{"formula": "ordered GeTe0.5S1.5", "sg": "C2", "xc": "DFT-PBEsol", "volume per atom [A^3/atom]": 26.2}
{"formula": "Mn6ScGe6", "sg": "Immm", "xc": "DFT-r2SCAN", "volume per atom [A^3/atom]": 14.1, "experiment": "Mn6ScGe6 (P6/mmm): volume 14.33 Å³/atom (diffraction)"}
{"formula": "CrZrSi4C6", "sg": "Pmm2", "case": "-1% strain applied along the [001] axis", "xc": "DFT-r2SCAN", "volume per atom [A^3/atom]": 11.4}
{"formula": "LaYCu2In6", "sg": "Amm2", "xc": "DFT-HSE06", "volume per atom [A^3/atom]": 23.4}
{"formula": "β-Y2NCl3", "sg": "C2/m", "xc": "r²SCAN+D3(BJ)-ATM", "volume per atom [A^3/atom]": 22.3, "experiment": "volume 21.86 Å³/atom (diffraction)"}
{"formula": "Nb2LaSi2C", "sg": "P4/mmm", "xc": "DFT-PBEsol", "volume per atom [A^3/atom]": 17.3}
{"formula": "UCr3Na4O14", "sg": "P-1", "xc": "r²SCAN+rVV10", "volume per atom [A^3/atom]": 13.9, "experiment": "volume 14.53 Å³/atom (diffraction)"}
{"formula": "GaP", "sg": "P42/mnm", "xc": "r²SCAN+D3(BJ)-ATM", "volume per atom [A^3/atom]": 21.1, "experiment": "GaP (F-43m): volume 20.24 Å³/atom (diffraction)"}
{"formula": "SnAu3Sr4", "sg": "Pmm2", "xc": "DFT-r2SCAN", "volume per atom [A^3/atom]": 30.8}
{"formula": "NaKI2Cl4", "sg": "P-1", "xc": "r²SCAN+D4", "volume per atom [A^3/atom]": 32.9}
{"formula": "Al5Pt3La", "sg": "Pnma", "xc": "DFT-r2SCAN", "volume per atom [A^3/atom]": 17.6}
{"formula": "Ca2CrO4", "sg": "Pna21", "xc": "r²SCAN+U", "volume per atom [A^3/atom]": 12.8}
{"formula": "K7P", "sg": "C2/c", "xc": "DFT-r2SCAN", "volume per atom [A^3/atom]": 68.2}
{"formula": "ErOHSe", "sg": "Pnma", "xc": "r²SCAN+rVV10", "volume per atom [A^3/atom]": 15.9}
{"formula": "CdBaSbF", "sg": "P4/nmm", "xc": "r²SCAN+rVV10", "volume per atom [A^3/atom]": 25.5, "experiment": "volume 25.53 Å³/atom (200 K, diffraction)"}
{"formula": "BaLiP", "sg": "P63/mmc", "xc": "TPSS", "volume per atom [A^3/atom]": 25.4}